DFT results

B1 scandium monoantimonide
functional: PET-OMAD-S (machine-learned potential)
V/N: 24.4 Å³/atom
measured: volume 25.05 Å³/atom (diffraction)

CdTe:P ([P] = 10^18.3 cm⁻³, growth temperature 1000 °C, anion share 0.2)
functional: HSE (33% exact exchange) with PBEsol spin-orbit shift
thermal ionisation energy of the acceptor: 0.0498 eV

strontium nitride chloride (R-3m, no. 166)
functional: DFT (PBE)
calculated minimum direct band gap: 1.856 eV

CrS3 (Im-3)
functional: DFT (PBE)
magnetic moment: 0.00 μB per atom

strontium chlorate (Fdd2, no. 43)
functional: DD-r2SCANH with spin-orbit coupling
Eg^dir − Eg (DD-r2SCANH): 0.14 eV

scheelite potassium tetraoxorhenate(VII)
functional: DFT (PBE)
calculated density: 4.36 g/cm³
energy above the convex hull of competing phases: -212 meV atom⁻¹
E_coh per atom: 5.48 eV atom⁻¹
measured: density 4.68 g/cm³ (tetragonal)

ordered InGa0.5Al0.5O3 (Cm, no. 8)
functional: DFT (PBEsol)
remark: doubtful
hole effective mass mh* harmonically averaged over directions: 2.013 m_0

ordered ZrBr1.5Cl0.5 (Pm, no. 6)
functional: DD-r2SCANH with spin-orbit coupling
Eg^dir − Eg (DD-r2SCANH): 0.40 eV

AgHgSI (P212121)
functional: r2SCAN+D3
calculated density: 6.30 g/cm³
energy above the convex hull of competing phases: 33 meV atom⁻¹
measured: AgHgSI (low-temperature orthorhombic): density 6.68 g/cm³ (X-ray density)

CuNiF6 (P2_1/c, no. 14)
functional: r2SCAN+U
energy above the convex hull of competing phases: 12 meV atom⁻¹

Pt2Ga3 (P-3m1)
functional: optB86b-vdW
V/N: 16.7 Å³/atom
measured: volume 15.95 Å³/atom (diffraction)

manganese bismuthide (P6_3/mmc, no. 194), Sb_Bi, 25% Sb doping
functional: DFT (PBEsol)
net μ_spin per cell: 12.28 μB
largest atomic spin magnetic moment: 3.124 μB